Simulation summary

| Crystal | Symmetry | expt. | Method | Result |
|---|---|---|---|---|
| CoTi3 | Cmcm | - | r²SCAN | average spin moment ms per Co site including the moments it induces 0.55 μB |
| AuSe | C2/m | volume 23.02 Å³/atom (diffraction) | SCAN | cell volume per atom 24.7 A^3/atom |